Computed values

According to HSE, cubic HgFe2O4 (Fd-3m) (temperature: 300) has a four-phonon scattering fraction for heat-carrying phonons at 300 K (BTE, HSE06) of 11.6 % and a MFP below which phonons contribute 50% of κ_lat at 300 K (HSE06, BTE) of 16.6 nm.
At the r²SCAN+D3(BJ) level, hexagonal WSSe (P-6m2) (+1% equibiaxial strain in (0001)) shows an εzz (z normal to the (0001) plane) of -0.405 %.
According to GGA-PBEsol, a (100) slab of Y2GaSi2 (slab thickness of about 8 Å, surface indexed in the ordered cell) has a D(E) averaged from about 0.2 eV below to about 0.2 eV above EF of 0.622 states/eV per atom.
According to r²SCAN, orthorhombic LiCuPa2S5 (Cmc2_1) has a magnetic moment of 0.00 Bohr magnetons per atom.
According to r²SCAN, CaNi2CuGa4 (R-3m) has a NN Ni–Ga separation of 2.43 angstrom, a NN Cu–Ga separation of 2.51 angstrom and a NN Ca–Ga separation of 3.06 angstrom.
According to r²SCAN+U+rVV10, beta-TiBr3 (P63/mcm) (at 300 K) has a median mean free path of heat-carrying phonons of 19 nm, a median group speed of heat-conducting phonon modes of 2.4 km/s and a median τ of heat-carrying phonons of 7.6 ps.
At the GGA-PBEsol level, CaMgPH (R-3m) (+2% biaxial strain in the (11-20) plane, other dimensions held) shows an E_strained − E_unstrained of 5.305 meV/atom and an avg. in-plane stress (+ = tension) of 2.252 GPa.
At the r²SCAN+rVV10 level, monoclinic RbCu2BrCl2 (P2_1/m) shows a VB1–VB2 splitting of 0.00 eV.
At the PBEsol ΔSCF, scaled to measurement level, hexagonal LaSF (P6_3/mmc) shows an estimated position of the lowest-energy 4f–5d absorption of trivalent cerium of 2.90 eV.
According to r²SCAN, tetragonal Ba2Pd4AuGa3 (P-4m2) has a barium 5p occupation number per atom of 5.9, a Ba 5p-band center vs. EF (occupied states) of -13.40 eV, a palladium 4d occupation number per atom of 9.4, a Pd 4d-band center vs. EF (occupied states) of -3.02 eV, a gold 5d occupation number per atom of 9.7 and an Au 5d-band center vs. EF (occupied states) of -4.33 eV.
According to r²SCAN, KSrCO3F (P-6m2) (-3% biaxial strain in the (0001) plane) has a lattice parameter a of 5.095 angstrom, a unit-cell parameter c of 4.769 angstrom, a ρ of 3.187 g/cm³, an average nearest-neighbor distance ⟨dNN⟩ of 1.833 angstrom, a distance from potassium to the closest atom in its first coordination shell of 2.900 angstrom and a distance from potassium to the furthest atom in its first coordination sphere of 2.941 angstrom. In the lab, unstrained KSrCO3F (P-6m2) shows a = 5.26, c = 4.696 Å.
At the r²SCAN level, trigonal MgZn2F6 (P-31m) (600 K) shows a median mean free path of heat-carrying phonons of 8.3 nm, a median group speed of heat-conducting phonon modes of 2.7 km/s and a median τ of heat-carrying phonons of 2.4 ps.
According to RPBE, CdZnTe2 (I-42d) (compare: elements) has an Eg (RPBE) of 0.77 eV.
According to r²SCAN, trigonal MgAl28O42 (P3) has a shear modulus of 137 GPa and an E of 343 GPa.
According to r²SCAN, tetragonal Mg3Pt17Ga4 (I4/mmm) has a magnetic moment of 0.00 Bohr magnetons per atom.
At the GGA-PBEsol level, ZrCuGa (F-43m) shows a min. optical phonon freq. at Γ (imag. as negative) of 196.2 cm^-1.